First-principles data

Formula, Symmetry, System, Method, Remark, Result, experiment
Ti3ZrRu4, Pmmm, -, DFT (r2SCAN), -, ρ 8.752 g/cm3; ⟨d_NN⟩ 2.655 angstrom; a-axis lattice constant 3.117 angstrom; lattice parameter b 4.414 angstrom; length of lattice vector c 8.815 angstrom; average nearest-neighbor distance at the 8-coordinate Zr site 2.735 angstrom, -
AgAuTlBiCl6, "R3, rhombohedral", -, DFT (r2SCAN), -, V/N 29 A^3/atom, -
Mg14ZnAl, "P-6m2, hexagonal", -, DFT (r2SCAN), -, calculated energy band gap 0.0 eV, -
Ti3Ge, "Pm-3m, cubic", -, r2SCAN with the coupling to phonons, -, r2SCAN Sommerfeld coefficient 10.83 mJ/(mol K²), -
KNpV2O8, "C2/m, monoclinic", -, DFT (r2SCAN), -, distance between the nearest vanadium and oxygen atoms 1.61 angstrom; distance between the nearest neptunium and oxygen atoms 2.07 angstrom; distance between the nearest potassium and oxygen atoms 2.83 angstrom, -
GaAs0.5P0.5/GaAs0.25P0.75 interface grown on GaP(001), -, -, HSE06 + SOC, -, CBO (GaAs0.25P0.75 − GaAs0.5P0.5) -0.006 eV; VBO (GaAs0.5P0.5 − GaAs0.25P0.75) 0.177 eV; calculated E_g(GaAs0.5P0.5) 1.816 eV; calculated E_g(GaAs0.25P0.75) 1.987 eV, -
Cs3LiCu2Br8, C2/m, -, r2SCAN+U+rVV10, -, convex hull distance ΔE_hull 52 meV per atom; ρ 4.16 g/cm3, -
trigonal Ag2BaS2 (0001)/SiC (110) (F-43m) junction, -, -, r2SCAN+rVV10 with HSE06 band edges, -, VBO (Ag2BaS2 − SiC) 0.54 eV; CBO (Ag2BaS2 − SiC) 0.31 eV, -
NiRh3Al4, "P4/mmm, tetragonal", -, DFT (r2SCAN), -, "Re ε_r at 633 nm wavelength -1.3; optical dielectric constant (imaginary part, 633 nm) 13", -
Mg2Ga2O5, R3m, -, SCAN, doubtful: it includes the strain energy of another functional's geometry, enthalpy of formation -2.4 eV per atom, -
WMoPt2, "P4/mmm, tetragonal", -, PET-OMat-S (machine-learned potential), -, frequency of the lowest Γ-point optical mode (negative values denote imaginary frequencies) 88.35 cm⁻¹, -
Mn3Pd5Sn2, "R-3m, rhombohedral", -, DFT (r2SCAN), -, ρ 9.66 g/cm3; ΔE vs. competing phases 17 meV per atom; cohesive energy 4.19 eV per atom; DOS(E_F) 0.41 per eV per atom, -
Ca3Pt2As4, C2/m, -, DFT (r2SCAN), -, ⟨ε_2^inter⟩ (800–2500 nm) 7.7, -
ZrMoO4, "P21/c, monoclinic", -, DFT (r2SCAN), -, ρ 5.84 g/cm3; ΔE vs. competing phases 46 meV per atom; cohesive energy 6.66 eV per atom; DOS(E_F) 0.10 per eV per atom, -
Au2RuSe2, "P1, triclinic", without spin polarization, r2SCAN+rVV10, -, V/N 19 A^3/atom, -
MgHf2Pt9, "P4/mmm, tetragonal", -, DFT (r2SCAN), -, "resistivity × MFP, worst axis 19.3 ×10⁻¹⁶ Ω m²", -
CuHgMnSnSe4, I-4, -, r2SCAN+rVV10, -, electron band mass 0.82 m0, -
ScAlN2, Pmc21, -, DFT (r2SCAN), -, α_V/3 at 200 K 2.2 10⁻⁶/K; α_V/3 at 300 K 3.7 10⁻⁶/K; α_V/3 at 400 K 4.6 10⁻⁶/K; α_V/3 at 500 K 5.1 10⁻⁶/K; α_V/3 at 700 K 5.7 10⁻⁶/K; α_V/3 at 1000 K 6.0 10⁻⁶/K, -
SrNi2Ir, "R3m, rhombohedral", -, DFT (r2SCAN), -, plasma frequency 2.60 eV; rms Fermi velocity ⟨v_F²⟩^(1/2) 2.53 ×10⁵ m/s; electrical resistivity times electron MFP 31.9 ×10⁻¹⁶ Ω m²; smallest principal plasma frequency 1.47 eV; largest principal plasma frequency 3.01 eV; resistivity–mean free path product along the best axis 23.0 ×10⁻¹⁶ Ω m², -
InGaS3, "Cmc21, orthorhombic", -, HSE06+D3, -, calculated energy band gap 2.9 eV, InGaS3 (P61): band gap 2.73 eV (imaging spectroscopic ellipsometry)
BaZnZr2N4, "Cmcm, orthorhombic", -, DFT (r2SCAN), has imaginary modes; without LO-TO splitting, ω_max(Γ) 733 cm⁻¹, -
RbSbSe2, P-1, -, r2SCAN+rVV10, -, n(Rb 4p) per atom summed over filled states 6.0; band center ε_4p − E_VBM of occupied Rb states -10.41 eV; n(Sb 5s) per atom summed over filled states 1.8; band center ε_5s − E_VBM of occupied Sb states -8.33 eV; n(Sb 5p) per atom summed over filled states 2.6; n(Se 4p) per atom summed over filled states 4.7, -
Zn2Pt3O8, "P4332, cubic", -, hybrid DFT (HSE06), -, calculated energy band gap 2.5 eV, -
SrNi3P3, Pm-3n, -, DFT (r2SCAN), -, ⟨ε_2^inter⟩ (800–2500 nm) 41, -
YMg2Si2, "P4/mmm, tetragonal", -, DFT (r2SCAN), "metallic, and in good metals electrons carry most of the heat", Pugh's ductility index (B/G) 1.55; longitudinal elastic wave velocity (v_l) 6.57 km s⁻¹; shear sound velocity 3.87 km s⁻¹; average sound velocity 4.29 km s⁻¹; Debye temp. 470 K; theoretical minimum κ_L 1.1 W/m·K, -
Cr3BO6, "Pnma, orthorhombic", -, r2SCAN+U shifted to the HSE06 gap, -, static refractive index n(0) 2.09; high-frequency dielectric constant 4.38; optical constant n at 589 nm 2.14; long-wavelength refractive-index anisotropy 0.019; birefringence at 589 nm 0.020; Abbe number 30, -
tristrontium diarsenate, "P21/c, monoclinic", -, DFT (r2SCAN), -, convex hull distance ΔE_hull 73 meV per atom; cohesive energy 5.05 eV per atom; ρ 3.94 g/cm3, -
V2MoRh, "Cmcm, orthorhombic", -, DFT (r2SCAN), -, "resistivity × MFP, worst axis 12.6 ×10⁻¹⁶ Ω m²; current spin polarization -23 %", -
calcite-type scandium orthoborate, -, beryllium dopant on a boron site, r2SCAN with HSE06 band edges, further charges may be stable, number of unpaired electrons per defect of charge 0 1; number of unpaired electrons per defect of charge -1 0.00, -
Zn3CdSTe3, "Cm, monoclinic", -, Stillinger-Weber (force field), -, transverse elastic wave velocity in the polycrystal 2.189 km s⁻¹; Debye temperature from elastic constants 242.3 K, -
NiAs/diamond (100) contact, -, -, DFT (r2SCAN), -, specific interface energy γ_i 3.66 J/m², -
MgSc2SnO6, "R3, rhombohedral", -, DFT (r2SCAN), -, calculated smallest direct gap including spin–orbit coupling (SOC) 4.55 eV, -